Computed values

HSE06@PBE gives tetragonal Pb2ZrSnO6 in I4/m a calculated minimum direct energy gap of 3.492 eV. As measured, MgO (rock salt, Fm-3m) has a band gap of 7.7 eV. HSE06+D3(BJ) predicts that cubic magnesia (MgO) in F-43m has a calculated minimum direct energy gap of 5.289 eV. PW91 gives monoclinic hafnium orthosilicate (HfSiO4) in C2/m a calculated minimum direct energy gap of 4.933 eV. Experimentally, CaF2 (Fm-3m) at ambient pressure has a smallest direct gap of 12.1 eV (far-UV reflectance). GW (G0W0 from PBE) predicts that fluorite calcium fluoride (at p = 8 GPa) has a calculated minimum direct energy gap of 11.49 eV. DFT (LDA) predicts that brucite MgH2O2 in P-3m1 has a calculated minimum direct energy gap of 4.346 eV. Experimentally, GaN (F-43m) has a band gap of 3.3 eV (cubic). GW (G0W0 from LDA) gives zinc-blende gallium(III) nitride a calculated minimum direct energy gap of 3.067 eV. hybrid DFT (HSE06) gives tetragonal Pb2HfSnO6 in P4/mmm a calculated minimum direct energy gap of 3.631 eV. In the lab, SiC (cubic, F-43m) shows a smallest direct gap of 6.0 eV (300 K). DFT (r2SCAN) gives 2H-silicon carbide a calculated minimum direct energy gap of 4.482 eV. When unstrained CaS (Fm-3m) is measured, the smallest direct gap is 5.34 eV. HSE06@PBE gives B1 calcium sulphide (+1.2% [001] uniaxial strain) a calculated minimum direct energy gap of 4.401 eV. Measurements on unstrained Nb2O5 (orthorhombic, Pbam) find a band gap of 3.5 eV. DFT (PBE) predicts that R-niobia (+2% (001) biaxial strain) (remark: doubtful: the pseudopotential, basis or grid may have caused an error) has a calculated minimum direct energy gap of 2.792 eV. rSCAN predicts that tetragonal ordered Sc0.5In0.5N in P-4m2 (+0.5% (001) biaxial strain) has a calculated minimum direct energy gap of 2.295 eV. As measured, Mg0.5Zn0.5O (alloy, P63mc) has a band gap of 4.5 eV (film). DFT (LDA) gives rhombohedral ordered Mg0.5Zn0.5O in R-3m (+1.6% [1-100] uniaxial strain, lateral dimensions fixed) a calculated minimum direct energy gap of 3.137 eV. Experimentally, SrSe (Fm-3m) has a smallest direct gap of 4.47 eV (NaCl type, single crystal, 2 K, direct gap at X point). DFT (PBE) gives rock-salt strontium selenide in Fm-3m a calculated minimum direct energy gap of 2.728 eV. PBE0@PBE gives hexagonal RbO in P6_3/mmc a calculated minimum direct energy gap of 5.023 eV. HSE06@PBE predicts that trigonal CaMg2Bi2 in P-3m1 (at p = 4 GPa) has a calculated minimum direct energy gap of 1.525 eV. DFT (PBE) predicts that cubic Ca3NSb in Pm-3m (-3% biaxial (111) strain at constant perpendicular cell length) has a calculated minimum direct energy gap of 0.218 eV.